Q: What does PBEsol give for strontium pyrotantalate (Cmc21, orthorhombic)?
A: The atomic volume is 13.9 Å^3/atom.
Experiment gives it a volume of 13.84 Å³/atom (diffraction).

Task: estimate the r²SCAN+U result for K3Ce3PuO8 (R-3m, rhombohedral).
Answer: atomic volume 19.0 Å^3/atom

Task: estimate the PBEsol+D3(BJ) result for Al2TeSe4 (I4/m, tetragonal) ([110] axis strained uniaxially by -3%).
Answer: atomic volume 22.9 Å^3/atom

Q: What does SCAN+rVV10 give for Pt2Cu (Fd-3m)?
A: The atomic volume is 15.5 Å^3/atom.

Q: What does PET-OMAD-S (machine-learned potential) give for YZrSb2 (R-3m, rhombohedral)?
A: The atomic volume is 26.0 Å^3/atom.

Task: estimate the r²SCAN+D4 result for AlB2-type yttrium diboride.
Answer: atomic volume 12.0 Å^3/atom
As measured, it has a volume of 11.98 Å³/atom (diffraction).

Task: estimate the HSE06 result for CaBi2ZrO6 (R3) (at 8 GPa).
Answer: atomic volume 13.9 Å^3/atom

Q: What does AM05 give for tetraindium tritelluride (Pnnm, orthorhombic)?
A: The atomic volume is 31.6 Å^3/atom.
As measured, In4Te3 (Pnnm) has a volume of 31.62 Å³/atom (diffraction).

Task: estimate the PBEsol result for YMnFeSi2 (F222, orthorhombic) (external pressure of 12 GPa).
Answer: atomic volume 13.8 Å^3/atom

Task: estimate the r2SCAN result for Nb4Zn5 (I4/mmm, tetragonal).
Answer: atomic volume 16.0 Å^3/atom

Task: estimate the TM result for CsRbHgTe (F-43m, cubic).
Answer: atomic volume 40.8 Å^3/atom

Task: estimate the r2SCAN result for RbSb(PO4)2 (P-3, trigonal).
Answer: atomic volume 14.8 Å^3/atom

Task: estimate the r²SCAN+U+rVV10 result for TlMoBr6 (P-1, triclinic).
Answer: atomic volume 29.2 Å^3/atom

Task: estimate the r2SCAN result for Ag2SbAlTe4 (I-4, tetragonal).
Answer: atomic volume 34.0 Å^3/atom

Q: What does r²SCAN+rVV10 give for Ag2HgSnSeS3 (Cm, monoclinic)?
A: The atomic volume is 25.0 Å^3/atom.

Q: What does r²SCAN+rVV10 give for K2AsTe2 (Pnma, orthorhombic)?
A: The atomic volume is 36.9 Å^3/atom.
In the lab, it shows a volume of 37.60 Å³/atom (diffraction).